Simulation summary

TiCu2BaS4 (I222) by r²SCAN → energy above hull 90 meV/atom, cohesive energy 4.57 eV/atom, density 3.96 g/cm³
Sc5CsS8 (C2/m), at 600 K by r²SCAN → cubic forces at classical thermal displacements percent of harmonic 26, four phonon percent of heat carrying phonons scattering 16, tunnelling percent of conductivity 19
Nb2Zr3CN4 (Cm), hafnium-on-niobium substitution (next to 3 C and 3 N), 1 in 6 by r²SCAN → density of states within about 0.4 eV of the Fermi level 0.340 states/eV per atom
thortveitite-type Y2Si2O7, silver-on-yttrium substitution, 25% Ag by r²SCAN-L → net spin moment of the cell 2 μB, largest spin moment on one atom 0.723 μB
VTa (Cmcm) by r²SCAN → colour CIELAB (L*) 84, colour CIELAB (a*) -2, colour CIELAB (b*) 1, colour CIELAB (C*) 2
Al2Ga3ScN6 (P2) by MACE-MPA-0 (machine-learned potential) → volume 11.8 Å³ per atom
NaCu2NbS4 (Ama2) by r²SCAN → electronic permittivity 4.80, refractive index 2.19, birefringence 0.304, reflectance below the gap 0.139, electronic polarisability 25.5 Å³ per formula unit, highest polar longitudinal frequency 471 cm-1
PtZrMg (Pnma) by r²SCAN → states at the Fermi level 0.54 per eV per atom
InGa3N4 (Cm), In vacancy by HSE06 (remark: further charges may be stable) → transition level above valence band (+3/+2) 0.95 eV, transition level below conduction band (+3/+2) 1.23 eV, transition level above valence band (+2/+1) 1.12 eV, transition level below conduction band (+2/+1) 1.06 eV, transition level above valence band (+1/0) 1.14 eV, transition level below conduction band (+1/0) 1.04 eV
TbCsP4O12 (001) surface (P21), O (out of 3 O) termination above P, 2 O (out of 3 O) and CsO by r²SCAN (remark: 4f levels left out) → filled surface states above valence top 0.39 eV, tensile surface stress averaged over directions 0.4 N/m
cubic ZnTe, interstitial chromium by r²SCAN+rVV10 with HSE06 band edges → transition level above valence band (+2/+1) 0.20 eV, transition level below conduction band (+2/+1) 2.12 eV
melt-quenched amorphous Si-N-O (40 at.% N and 20 at.% O, balance Si) by r²SCAN+rVV10 (remark: a learned potential made the glass) → harmonic heat capacity (100 K) 0.179 J/(g K), harmonic heat capacity (150 K) 0.331 J/(g K), harmonic heat capacity (200 K) 0.470 J/(g K), harmonic heat capacity (250 K) 0.592 J/(g K), harmonic heat capacity (300 K) 0.697 J/(g K), harmonic heat capacity (400 K) 0.854 J/(g K)
AuCuRb2C4 (P4/mmm) by GGA-PBEsol → volume 24.9 Å³ per atom
MgIn2 (C2/m) by PET-MAD-S 1.6 (machine-learned potential) → lowest optical phonon at the zone centre (negative if imaginary) 57.41 cm⁻¹
AlTa4C2S (P-6m2) by r²SCAN → field gradient Vzz (S) 5.60 ×10²¹ V/m², field gradient's asymmetry (S) 0.00, quadrupole coupling size (S) 9.41 MHz, highest NQR line (S) 4.70 MHz
Zn4P6N12S (I-43m), nitrogen monovacancy by HSE06 (remark: further charges may be stable) → transition level above valence band (-2/-3) 5.80 eV, transition level below conduction band (-2/-3) 0.02 eV
Al2Ga4P3Sb3 (P3m1), neutral aluminum monovacancy (next to 3 P and 1 Sb), 36-atom cell, from the pure elements by r²SCAN+D3(BJ) (remark: doubtful: it includes the strain energy of another functional's geometry) → formation energy 3.52 eV
Bi2Ba3 (R-3c) by MACE-MPA-0 (machine-learned potential) (remark: without LO-TO splitting) → highest zone-center phonon 95 cm⁻¹
MoTi3C3 (Cmcm) by r²SCAN → volume 11.2 Å³ per atom
CoHf3Si3 (C2/m) by r²SCAN → formation energy -0.85 eV per atom
NbFeTe3 (P21/m), at 300 K by r²SCAN+rVV10 → median speed (heat carriers along the worst direction) 0.96 km/s, median lifetime (heat carriers along the worst direction) 63 ps
CoPdZn2 (P4/mmm) by r²SCAN → volume 13.1 Å³ per atom
Al3IrRe (010) surface (Cmcm), sites: 2 by RPA, on RPBE's structures → adsorption energy of CO in the RPA -0.42 eV
hexagonal MoTe2, +1.2% shear strain between [11-20] and [0001] by vdW-DF-cx → energy relative to the unstrained cell 0.301 meV/atom, shear stress 0.255 GPa
ScZrSb (I4/mmm) by r²SCAN → unscreened plasma energy of free electrons 3.50 eV, least unscreened plasma energy over polarisations 2.53 eV, lowest plasmon 16.63 eV, sunlight absorbed by an opaque piece 48 %, daylight through a 10 nm film 37 %, width of hyperbolic range 0.00 eV
Mg5Si2O8F2 (P21/c) by r²SCAN → mean Bader basin volume (Mg) 4.7 Å³, mean Bader basin volume (Si) 2.8 Å³, mean Bader basin volume (O) 15.0 Å³, mean Bader basin volume (F) 14.2 Å³
HfCu2Te3 (C2/m) by r²SCAN → volume 25.0 Å³ per atom; vs experiment: volume = 24.42 Å³/atom (diffraction)
Sn9Ni3Co9Zr8Sc (P31m), double counting: fixed, bands: r2scan, kelvin: 600 by r²SCAN+DMFT at 600 K with a fixed double counting, paramagnetic → paramagnet's gap by DMFT 0.0 eV, paramagnet's largest lasting local moment along one axis by DMFT 0.57 μB, largest instantaneous local moment along one axis by DMFT 1.45 μB
AgPdLa (Pnma) by r²SCAN → mean Bader charge (La) 1.48 e, mean Bader charge (Pd) -1.02 e, mean Bader charge (Ag) -0.46 e
NbMo3As6 (Cm), neutral Mo vacancy (next to 6 As, 3 Mo and 2 Nb), 30-atom cell, from the pure elements by TM (remark: doubtful: it includes the strain energy of another functional's geometry) → formation energy 2.72 eV
Y3AlN2 (P63/mmc) by r²SCAN → bulk modulus 109 GPa
AlMgIr2 (P4/mmm) by MACE-MPA-0 (machine-learned potential) → elastic constant C44 116.2 GPa, Poisson's ratio (Hill average) 0.273, longitudinal speed of sound in a polycrystal 5.252 km/s, transverse speed of sound in a polycrystal 2.937 km/s, elastic Debye temperature 400.9 K